DFT results

Within r2SCAN, Sr3Ni2Cu4P6 (space group #139) is found to have a bulk modulus of 76 GPa.
Within PBEsol, Pb5GeSe6 (space group C2/m) is found to have a bulk modulus of 54 GPa.
Within r2SCAN+rVV10, ScSn2Bi3 (space group Pbam) is found to have a volume of 29 Å³ per atom.
Within PBEsol+D3(BJ), C32H22CuN8O4S4 (space group P1) is found to have a net magnetic moment of 0.0 μB per atom.
HfO2 (space group Pca21) was studied in HSE06, where its theoretical least direct gap equals 6.33 eV and its theoretical band gap with spin-orbit coupling equals 6.05 eV. As measured, HfO2 (monoclinic, P21/c) has a smallest direct gap of 5.61 eV (powder, 300 K, diffuse reflectance). As measured, HfO2 (phase not stated) has a band gap of 5.9 eV.
In2AlP3 (space group #119) was studied in r2SCAN, where its mean phonon frequency (In) equals 124 cm-1, its mean phonon frequency (Al) equals 294 cm-1 and its mean phonon frequency (P) equals 295 cm-1.
AuSn on β-Ga2O3(100) was studied in r2SCAN, where its interface energy equals 1.25 J/m².
Vanadium on the copper site in Cu3VTe3S (space group #160) (in the growth environment that most promotes this defect) was studied in r2SCAN with HSE06 band edges, where its formation energy with Fermi level in mid gap equals 1.78 eV.
RbPO3 (space group #62) was studied in r2SCAN, where its mean electron effective mass equals 0.51 electron masses.
Within r2SCAN, a (0 0 1) slab of Ho2Au2Sn (space group #136) (a half-occupied layer of Au termination above Sn) is found to have a work function of 4.4 eV.
YSnF7 (space group #14) was studied in r2SCAN, where its rms displacement at 298 K (Y, a) equals 0.072 Å, its rms displacement at 298 K (Y, b) equals 0.074 Å, its rms displacement at 298 K (Y, c) equals 0.075 Å, its rms displacement at 298 K (Sn, a) equals 0.074 Å, its rms displacement at 298 K (Sn, b) equals 0.075 Å and its rms displacement at 298 K (Sn, c) equals 0.070 Å.
Y6Ag5Al (space group #65) was studied in r2SCAN, where its colour CIELAB (L*) equals 73, its colour CIELAB (a*) equals 1, its colour CIELAB (b*) equals 9 and its colour CIELAB (C*) equals 9.